First-principles data

Compound; Space group; Case; expt.; Functional; Result
hexagonal hafnium diboride; -; -; -; r2SCAN meta-GGA; "elastic stiffness coefficient c33 457 GPa; elastic stiffness coefficient c44 269 GPa; elastic stiffness coefficient c66 278 GPa"
C2 V2 Zr1; R-3m; -; -; HSE06 hybrid DFT; "elastic stiffness coefficient c33 455.2 GPa; elastic stiffness coefficient c44 77.62 GPa; polycrystalline Poisson's ratio ν (Hill average) 0.280; polycrystalline longitudinal elastic wave velocity vl 7.950 km/s; polycrystalline transverse sound velocity 4.397 km/s; Debye temperature from elastic constants 645.1 K"
CsCl-type CsBr; Pm-3m; -; C44 = 7.5 GPa (CsCl structure, single crystal, 298 K, adiabatic, ultrasonic); DFT-LDA; "elastic stiffness coefficient c33 36.8 GPa; elastic stiffness coefficient c44 12.5 GPa; elastic stiffness coefficient c66 12.5 GPa"
CO2; P42/mnm; at 4 GPa; CO2 (Pa-3) at ambient pressure: Poisson's ratio = 0.26 (80 K); rVV10; "elastic stiffness coefficient c33 48.81 GPa; elastic stiffness coefficient c44 18.81 GPa; polycrystalline Poisson's ratio ν (Hill average) 0.359"
Cl6 Ga1 Sb1; R-3; -; -; r2SCAN meta-GGA; "elastic stiffness coefficient c33 63.40 GPa; elastic stiffness coefficient c44 28.45 GPa; polycrystalline Poisson's ratio ν (Hill average) 0.233; polycrystalline longitudinal elastic wave velocity vl 4.042 km/s; polycrystalline transverse sound velocity 2.384 km/s; Debye temperature from elastic constants 271.2 K"
Cl6 Os1 Tl1; R-3m; -; -; GGA-PBEsol; "elastic stiffness coefficient c33 47.43 GPa; elastic stiffness coefficient c44 10.67 GPa; maximum site-projected spin moment 1.499 μB; polycrystalline Poisson's ratio ν (Hill average) 0.320; polycrystalline longitudinal elastic wave velocity vl 2.017 km/s; polycrystalline transverse sound velocity 1.038 km/s"
zircon terbium orthovanadate; -; -; C66 = 13.1 GPa; PBE+U; "elastic stiffness coefficient c33 296 GPa; elastic stiffness coefficient c44 44.5 GPa; elastic stiffness coefficient c66 17.4 GPa"
Cu2 Ga1 O4 Sc1; P-3m1; -; -; GGA-PBEsol; "elastic stiffness coefficient c33 440.8 GPa; elastic stiffness coefficient c44 22.91 GPa; polycrystalline Poisson's ratio ν (Hill average) 0.353; polycrystalline longitudinal elastic wave velocity vl 6.402 km/s; polycrystalline transverse sound velocity 3.053 km/s; Debye temperature from elastic constants 449.2 K"
Al1 In2 La1 O6; R-3; -; -; GGA-PBEsol; "elastic stiffness coefficient c33 203.5 GPa; elastic stiffness coefficient c44 46.81 GPa; polycrystalline Poisson's ratio ν (Hill average) 0.297; polycrystalline longitudinal elastic wave velocity vl 6.017 km/s; polycrystalline transverse sound velocity 3.235 km/s; Debye temperature from elastic constants 448.3 K"
Al1 Ge1 Pt5; P4/mmm; -; -; GGA-PBEsol; "elastic stiffness coefficient c33 307.5 GPa; elastic stiffness coefficient c44 102.4 GPa; polycrystalline Poisson's ratio ν (Hill average) 0.327; polycrystalline longitudinal elastic wave velocity vl 4.562 km/s; polycrystalline transverse sound velocity 2.312 km/s; Debye temperature from elastic constants 310.4 K"
L12 Zr3Al; -; -; -; DFT-LDA; "elastic stiffness coefficient c33 164 GPa; elastic stiffness coefficient c44 81.3 GPa; elastic stiffness coefficient c66 81.3 GPa"
rock-salt PbTe; Fm-3m; -; C44 = 13.43 GPa (altaite, 298 K); optB86b-vdW; "elastic stiffness coefficient c33 120 GPa; elastic stiffness coefficient c44 13.8 GPa; elastic stiffness coefficient c66 13.8 GPa"
Ag2 Al4 Pt1 Rh1; P4mm; -; -; GGA-PBEsol; "elastic stiffness coefficient c33 146.3 GPa; elastic stiffness coefficient c44 64.19 GPa; polycrystalline Poisson's ratio ν (Hill average) 0.417"
La1 Sn1 Zn1; P4/nmm; -; -; GGA-PBEsol; "elastic stiffness coefficient c33 114.5 GPa; elastic stiffness coefficient c44 23.29 GPa; free-carrier plasma energy averaged over all directions 3.543 eV; ab-plane unscreened plasma frequency 3.903 eV; Drude plasma energy ħω_p along the c axis 2.684 eV; direction-averaged resistivity scaling figure of merit (ρ0λ) 19.81 10⁻¹⁶ Ω m²"
dimanganese nitride; P6_3/mmc; -; -; GGA-PBEsol; "elastic stiffness coefficient c33 729.7 GPa; elastic stiffness coefficient c44 178.4 GPa; polycrystalline Poisson's ratio ν (Hill average) 0.256; polycrystalline longitudinal elastic wave velocity vl 8.805 km/s; polycrystalline transverse sound velocity 5.043 km/s; Debye temperature from elastic constants 818.2 K"
F1 S1 Sc1; P4/nmm; -; -; r2SCAN meta-GGA; "elastic stiffness coefficient c33 207.2 GPa; elastic stiffness coefficient c44 59.13 GPa; polycrystalline Poisson's ratio ν (Hill average) 0.284; polycrystalline longitudinal elastic wave velocity vl 7.428 km/s; polycrystalline transverse sound velocity 4.079 km/s; Debye temperature from elastic constants 565.2 K"
N1 Ni1 Sr2 Zn1; P4/mmm; -; -; HSE06 hybrid DFT; "elastic stiffness coefficient c33 136.7 GPa; elastic stiffness coefficient c44 28.40 GPa; polycrystalline Poisson's ratio ν (Hill average) 0.330; polycrystalline longitudinal elastic wave velocity vl 4.215 km/s; polycrystalline transverse sound velocity 2.125 km/s; Debye temperature from elastic constants 256.4 K"
Ca2OPo; P4/nmm; -; -; GGA-PBEsol; "elastic stiffness coefficient c33 92.75 GPa; elastic stiffness coefficient c44 17.19 GPa; polycrystalline Poisson's ratio ν (Hill average) 0.297"
Ge2 Mn1 Se4; R-3m; -; -; rVV10; "elastic stiffness coefficient c33 35.83 GPa; elastic stiffness coefficient c44 8.17 GPa; maximum site-projected spin moment 3.232 μB; polycrystalline Poisson's ratio ν (Hill average) 0.284"
B2 LaAg; -; -; C44 = 20.9 GPa (270 K, elastic constant measurement); rev-vdW-DF2; "elastic stiffness coefficient c33 67.1 GPa; elastic stiffness coefficient c44 23.2 GPa; elastic stiffness coefficient c66 23.2 GPa"
neodymium hexaboride; Pm-3m; -; C44 = 59 GPa (single crystal, 200 K, ultrasonic); DFT-LDA; "elastic stiffness coefficient c33 500 GPa; elastic stiffness coefficient c44 72.4 GPa; elastic stiffness coefficient c66 72.4 GPa"
Mn3 Sn1; P6_3/mmc; -; C33 = 165.3 GPa (hexagonal kagome, antiferromagnetic, single crystal, 300 K, resonant ultrasound spectroscopy), C44 = 52 GPa (hexagonal kagome, antiferromagnetic, single crystal, 300 K, resonant ultrasound spectroscopy), C66 = 50.8 GPa (hexagonal kagome, antiferromagnetic, single crystal, 300 K, resonant ultrasound spectroscopy); rev-vdW-DF2; "elastic stiffness coefficient c33 241 GPa; elastic stiffness coefficient c44 33.4 GPa; elastic stiffness coefficient c66 66.5 GPa"
Co2 Si2 V1; I4/mmm; -; -; GGA-PBEsol; "elastic stiffness coefficient c33 371.0 GPa; elastic stiffness coefficient c44 61.88 GPa; polycrystalline Poisson's ratio ν (Hill average) 0.324; polycrystalline longitudinal elastic wave velocity vl 7.113 km/s; polycrystalline transverse sound velocity 3.629 km/s; Debye temperature from elastic constants 528.1 K"
Pd3 Pt1 Y2; R-3m; -; -; GGA-PBEsol; "elastic stiffness coefficient c33 254.8 GPa; elastic stiffness coefficient c44 54.14 GPa; polycrystalline Poisson's ratio ν (Hill average) 0.328; polycrystalline longitudinal elastic wave velocity vl 4.639 km/s; polycrystalline transverse sound velocity 2.349 km/s; Debye temperature from elastic constants 298.3 K"
Ca2MgHg4Ga3; P-4m2; -; -; GGA-PBEsol; "elastic stiffness coefficient c33 90.99 GPa; elastic stiffness coefficient c44 19.47 GPa; polycrystalline Poisson's ratio ν (Hill average) 0.343; polycrystalline longitudinal elastic wave velocity vl 3.150 km/s; polycrystalline transverse sound velocity 1.539 km/s; Debye temperature from elastic constants 182.4 K"
Ba1 P2 Pd2 Sr1; P-3m1; -; -; GGA-PBEsol; "elastic stiffness coefficient c33 105.8 GPa; elastic stiffness coefficient c44 31.28 GPa; polycrystalline Poisson's ratio ν (Hill average) 0.321; polycrystalline longitudinal elastic wave velocity vl 4.458 km/s; polycrystalline transverse sound velocity 2.288 km/s; Debye temperature from elastic constants 270.4 K"
sulfate of potash; Pnma; -; -; r2SCANh; "elastic stiffness coefficient c33 61.2 GPa; elastic stiffness coefficient c44 13.8 GPa; elastic stiffness coefficient c66 20.7 GPa"
Ag2 Al3 Ni1; P4/mmm; -; -; GGA-PBEsol; "elastic stiffness coefficient c33 134.4 GPa; elastic stiffness coefficient c44 60.98 GPa; free-carrier plasma energy averaged over all directions 6.202 eV; ab-plane unscreened plasma frequency 6.462 eV; Drude plasma energy ħω_p along the c axis 5.646 eV; direction-averaged resistivity scaling figure of merit (ρ0λ) 14.01 10⁻¹⁶ Ω m²"
Ag1 F6 Ge1 Tl1; P312; -; -; GGA-PBEsol; "elastic stiffness coefficient c33 22.17 GPa; elastic stiffness coefficient c44 9.17 GPa; polycrystalline Poisson's ratio ν (Hill average) 0.396; polycrystalline longitudinal elastic wave velocity vl 2.572 km/s; polycrystalline transverse sound velocity 1.069 km/s; Debye temperature from elastic constants 137.6 K"
wolframite indium orthotantalate; -; -; -; GGA-PBE; "elastic stiffness coefficient c33 281 GPa; elastic stiffness coefficient c44 72.6 GPa; elastic stiffness coefficient c66 61.6 GPa"
paraelectric antimony sulfide iodide; Pnma; -; -; r2SCAN+D4; "elastic stiffness coefficient c33 29.4 GPa; elastic stiffness coefficient c44 18.9 GPa; elastic stiffness coefficient c66 7.0 GPa"
chromium germanium carbide MAX phase; -; -; -; revPBE+D3; "elastic stiffness coefficient c33 381 GPa; elastic stiffness coefficient c44 120 GPa; elastic stiffness coefficient c66 89.8 GPa"